According to HISS, Gd2O2S (P-3m1) (in the unit cell of Er2O2S) has a calculated VBM–CBM gap of 4.42 eV. As measured, unstrained Gd2O2S (P-3m1) has an optical gap of 4.6 eV (roughly, at an unstated temperature).
According to PET-OMat-S+D3(BJ) (machine-learned potential), InAl3Ga3P4Sb3 (Cm) has a formation enthalpy of -0.23 eV atom⁻¹.
At the G₀W₀@r²SCAN level, BaSr4Ca (P-3m1) (start: r²SCAN) shows a τ_e at 2 eV (G₀W₀) of 2.3 fs, a hot-electron inelastic mean free path at 2 eV calculated with G0W0 of 0.9 nm, an inelastic lifetime τ of 2 eV holes in the G0W0 approximation of 1.3 fs, a hole λ_inel (2 eV, G₀W₀) of 0.8 nm and a hot-electron inelastic mean free path at 5 eV calculated with G0W0 of 0.2 nm.
According to r2SCAN, the (111) surface of Hf2Ni (I4/mcm) (no spin) has a surface energy of 2.14 J/m2.
According to HSE06, Mg16Hf7TaO32 (C2/m) has a calculated VBM–CBM gap of 1.73 eV.
At the r2SCAN level, K4Er(P3O9)2Cl·3H2O (P6_3/m) shows a H–O nearest-neighbor distance of 0.98 Å, a P–O nearest-neighbor distance of 1.48 Å, an Er–O nearest-neighbor distance of 2.35 Å, a K–O nearest-neighbor distance of 2.76 Å and a K–Cl nearest-neighbor distance of 3.01 Å.
According to r2SCAN, Pd3Bi (Pmma) has an incompressibility of 138 GPa.
According to PET-OMat-S+D3(BJ) (machine-learned potential), CaSn2Se3 (Immm) (sheared by +1.5% between the [001] and [010] axes) has a lowest q = 0 optical phonon frequency ν_opt (minus sign if imaginary) of 47.35 cm^-1.
At the r2SCAN level, Sr3CuTa2O9 (C2/m) (remark: has imaginary modes) shows a most imaginary phonon frequency of -127 cm^-1, a high-frequency edge of the phonon DOS of 879 cm^-1 and a highest long-wavelength LO phonon frequency ω_LO of 874 cm^-1.
According to r2SCAN, the Ni3GaSi5(132) surface (Imm2) (without spin polarization) has a surface energy of 1.41 J/m2.
According to PBEsol, BaCa2Ag3O6 (C2/m) (in the unit cell of BaSr2Ag3O6) has a calculated VBM–CBM gap of 0.00 eV.
According to HSE06 + SOC, ordered AgTe0.5SeS0.5 (Cc) has a σ/τ (undoped, best-conducting axis, 600 K) of 6.5e-05 ×10¹⁸ per Ω m s, a σ/τ (undoped, best-conducting axis, 900 K) of 0.0067 ×10¹⁸ per Ω m s, a relaxation-time-normalized conductivity at 600 K (undoped, second-highest principal value) of 4.4e-05 ×10¹⁸ per Ω m s, a relaxation-time-normalized conductivity at 900 K (undoped, second-highest principal value) of 0.0050 ×10¹⁸ per Ω m s, a smallest principal value of intrinsic σ/τ at 600 K of 2.2e-05 ×10¹⁸ per Ω m s and a smallest principal value of intrinsic σ/τ at 900 K of 0.0026 ×10¹⁸ per Ω m s.
At the SevenNet-l3i5 (machine-learned potential) level, Ba3Sr2CaF6 (C2/m) (remark: doubtful: it relaxed to a cell whose proportions differ from the given one's by over 8%) shows an incompressibility of 43 GPa.
At the r²SCAN+SOC level, In2GaAs2Sb (P3m1) (+1.6% uniaxial strain along [0001], other dimensions held) shows a total energy per atom referenced to zero strain of 2.491 meV per atom and a longitudinal stress in uniaxial tension (+) or compression (−) of 1.713 GPa.
At the rVV10 level, GeWS2Se2 (C2/m) shows a lowest q = 0 optical phonon frequency ν_opt (minus sign if imaginary) of -86.11 cm^-1.
At the r2SCAN level, SnHfSi2O8 (P2/m) shows a formation enthalpy of -2.75 eV atom⁻¹.
According to r²SCAN+U+rVV10, RbCo2RhCl8 (R-3) has a hole effective mass in the ab plane of 4.8 m_0 and an effective hole mass along the crystallographic c axis of 5.6 m_0.
At the r2SCAN level, Ca3Cd2In (Cmmm) shows a cadmium electric field gradient (V_zz) of -1.94 ×10²¹ V/m², an EFG asymmetry parameter η at the Cd site of 0.22, an indium electric field gradient (V_zz) of 2.97 ×10²¹ V/m², an EFG asymmetry parameter η at the In site of 0.03, a size of the In NMR quadrupolar coupling C_Q of 55.4 MHz and a highest ν_NQR(In) of 9.24 MHz.
At the r²SCAN + SOC level, negative charge carriers (e⁻) in ordered inverse spinel Zn2SnO4 (P4_122) shows a Seebeck coefficient (1e+18 cm⁻³ doping, 600 K) of -403 μV/K, a Seebeck coefficient (1e+19 cm⁻³ doping, 600 K) of -213 μV/K and a Seebeck coefficient (1e+20 cm⁻³ doping, 600 K) of -70 μV/K.
At the r2SCAN level, Pd4PtIn5 (P4/mmm) shows an orbital-resolved DOS at E_F for Pd 4d (eV⁻¹ per Pd atom) of 0.20, an orbital-resolved DOS at E_F for Pt 5d (eV⁻¹ per Pt atom) of 0.27, an orbital-resolved DOS at E_F for In 5s (eV⁻¹ per In atom) of 0.085 and an orbital-resolved DOS at E_F for In 5p (eV⁻¹ per In atom) of 0.27.
According to r²SCAN + SOC, holes in Mg3ZnO4 (Cm) has a Seebeck coefficient (1e+18 cm⁻³ doping, 900 K) of 855 μV/K, a Seebeck coefficient (1e+19 cm⁻³ doping, 900 K) of 657 μV/K, a Seebeck coefficient (1e+20 cm⁻³ doping, 900 K) of 458 μV/K and a Seebeck coefficient (1e+21 cm⁻³ doping, 900 K) of 262 μV/K.
According to HSE06, La_Sb in LaSb3O9 (Cmcm) (on the 4a site, fractional coordinates 0, 0, 0) (remark: further charges may be stable) has a double acceptor level (2-/-) above E_v of 0.92 eV and a double acceptor level (2-/-) below E_c of 2.60 eV.
According to r²SCAN + SOC, BaSr2As2 (P-3m1) has an intrinsic S at 900 K of -606 μV/K.
At the r2SCAN level, Sc4CuC2S (P-6m2) shows a copper electric field gradient (V_zz) of 7.25 ×10²¹ V/m², an EFG asymmetry parameter η at the Cu site of 0.00, a size of the Cu NMR quadrupolar coupling C_Q of 38.6 MHz, a highest ν_NQR(Cu) of 19.3 MHz, a carbon electric field gradient (V_zz) of 0.52 ×10²¹ V/m² and an EFG asymmetry parameter η at the C site of 0.00.
At the r2SCAN level, SrRuO3 (R-3c) shows an incompressibility of 190 GPa. In the lab, SrRuO3 (Pnma) shows a bulk modulus of 171.5 GPa (polycrystal, speeds of sound).
According to MACE-MPA-0 (machine-learned potential), B1 BeO has an atomic volume of 6.1 Å³/atom. In experiments on BeO (P63mc), the volume is 6.90 Å³/atom (diffraction).
According to r2SCAN, Hf3N4 (Fd-3m) has a high-frequency edge of the phonon DOS of 818 cm^-1, a ⟨ω_ph⟩ of 358 cm^-1, a Debye temperature from the mean phonon frequency of 686 K, a largest phonon DOS gap of 47 cm^-1, a zero-point vibrational energy of 66.5 meV per atom and a heat capacity per unit mass at constant volume and 298 K of 0.224 J/g·K.
At the r2SCAN level, Ni3PS (P2_1/m) shows an atomic volume of 13.7 Å³/atom.
According to r2SCAN, NaCuRhF6 (P4_2nm) has a calculated VBM–CBM gap of 0.63 eV.
According to r²SCAN+U, InGaVF6 (P312) has a high-frequency edge of the phonon DOS of 514 cm^-1, a highest long-wavelength LO phonon frequency ω_LO of 513 cm^-1, a ⟨ω_ph⟩ of 257 cm^-1, a Debye temperature from the mean phonon frequency of 494 K, a largest phonon DOS gap of 42 cm^-1 and a zero-point vibrational energy of 47.9 meV per atom.
At the r2SCAN level, CaTaB4 (P6/mmm) shows a real part of the dielectric constant at a wavelength of 633 nm of 4.2 and an imaginary dielectric function ε_2(633 nm) of 19.
According to r²SCAN+U, Ca2CrWO6 (P-1) (remark: has imaginary modes; without LO-TO splitting) has a maximum zone-center phonon frequency (no LO-TO splitting) of 845 cm^-1.